Computed values

Ba3Sc2NbO9 in P-3m1, #164 by r2SCAN => shear modulus 83.7 GPa, Young's modulus 211 GPa, Poisson ratio 0.26, density 5.76 g/cm³, hydrostatic bulk modulus 146 GPa, universal anisotropy index 0.04
ScPtGa5 in P4/mmm, #123 by r2SCAN => shear modulus 36.6 GPa, Young's modulus 97.9 GPa, Poisson ratio 0.34, density 8.09 g/cm³, hydrostatic bulk modulus 99.5 GPa, universal anisotropy index 0.52
Mn7Fe in Fm-3m, #225 by r2SCAN => shear modulus 70 GPa
CaV4O8 in Cm, #8 by r2SCAN+U => shear modulus 38 GPa, Young's modulus 96 GPa
Hf3Ru2Au in P4/mmm, #123 by r2SCAN => shear modulus 75.4 GPa, Young's modulus 199 GPa, Poisson ratio 0.32, density 14.6 g/cm³, hydrostatic bulk modulus 185 GPa, universal anisotropy index 0.25
Sr4Ga2Al3Ge18 in P23 by r2SCAN => shear modulus 35 GPa, Young's modulus 88 GPa
Sr3Al3N5 in P-1, #2 by r2SCAN => shear modulus 57 GPa, Young's modulus 147 GPa
gamma-sodium fluoroberyllate in Pnma, #62 by r2SCAN => shear modulus 22.5 GPa, Young's modulus 57.6 GPa, Poisson ratio 0.28, density 2.53 g/cm³, hydrostatic bulk modulus 42.1 GPa, universal anisotropy index 0.35; vs measured: density = 2.47 g/cm³ (orthorhombic, 298 K)
ScHfRhZn in P4mm by r2SCAN => shear modulus 41.3 GPa, Young's modulus 111 GPa, Poisson ratio 0.34, density 9.26 g/cm³, hydrostatic bulk modulus 117 GPa, universal anisotropy index 2.3
magnesium ferrite (MgFe2O4) in C222_1, #20 by r2SCAN => shear modulus 82 GPa, Young's modulus 215 GPa; vs measured: MgFe2O4 (alloy, Fd-3m): shear modulus = 80.1 GPa (ultrasonics at 300 MPa)
TiNbWAl in P4mm, #99 by r2SCAN => shear modulus 73.6 GPa, Young's modulus 193 GPa, Poisson ratio 0.31, density 8.87 g/cm³, hydrostatic bulk modulus 169 GPa, universal anisotropy index 0.06
CdP2 in I4122 by r2SCAN => shear modulus 29 GPa, Young's modulus 73 GPa